TiAl2 [I41/amd]; r²SCAN; volume: 15.7 Å³ per atom [experiment: TiAl2 (Cmmm): volume = 16.09 Å³/atom (diffraction)]
Al2AgTi [P4/mmm]; LDA; volume: 15.3 Å³ per atom
TaTe [R3m]; r²SCAN; volume: 25.4 Å³ per atom
MnCsF4 [R-3]; GGA-PBE; volume: 20.7 Å³ per atom [experiment: MnCsF4 (P4/nmm): volume = 16.66 Å³/atom (diffraction)]
ordered Ga0.5Al0.5P [P-4m2]; GGA-PBEsol; volume: 20.3 Å³ per atom
B2 CuPd, at 5 GPa; CHGNet 0.3.0 (machine-learned potential); volume: 13.3 Å³ per atom [experiment: CuPd (Pm-3m) at ambient pressure: volume = 13.34 Å³/atom (diffraction)]
TaSb2 [I4/mcm]; GGA-PBEsol; volume: 21.5 Å³ per atom
NaAcO2 [C2/c]; r²SCAN; volume: 18.2 Å³ per atom